## ZnCa3Si5O14 in P321, No. 150
HSE06 results
calculated least direct gap: 6.13 eV
density: 3.44 g/cm³

## ZnMg2O3 in I4/mmm, No. 139, +2.25% biaxial strain in the (001) plane
PET-OMat-S (machine-learned potential) results
volume: 10.1 Å³/atom

## BeCrB in Pnma, No. 62, no spin
r2SCAN results
formation energy: -0.30 eV/atom

## gamma-Sr2GeSe4
r2SCAN results
density: 4.54 g/cm³
energy above competing phases: -16 meV/atom
cohesive energy: 4.02 eV/atom
experiment: density = 4.66 g/cm³ (orthorhombic, calculated from lattice parameters)

## fluorite-type Ga2Pt
SevenNet-0 (machine-learned potential) results
volume: 18.0 Å³/atom
experiment: volume = 17.21 Å³/atom (diffraction)

## antifluorite Li2Se, -0.8% uniaxial strain along [001]
PBEsol results
volume: 17.4 Å³/atom
experiment: unstrained Li2Se (Fm-3m): volume = 18.05 Å³/atom (diffraction)

## Zn3Ni2Ca12 in I4/mmm, No. 139
r2SCAN results
density: 2.56 g/cm³
cohesive energy: 2.34 eV/atom
states at Fermi level: 0.97 per eV per atom

## Ni6Sn2Ge in P-62m, no spin
r2SCAN results
density: 9.12 g/cm³
cohesive energy: 4.37 eV/atom
states at Fermi level: 0.29 per eV per atom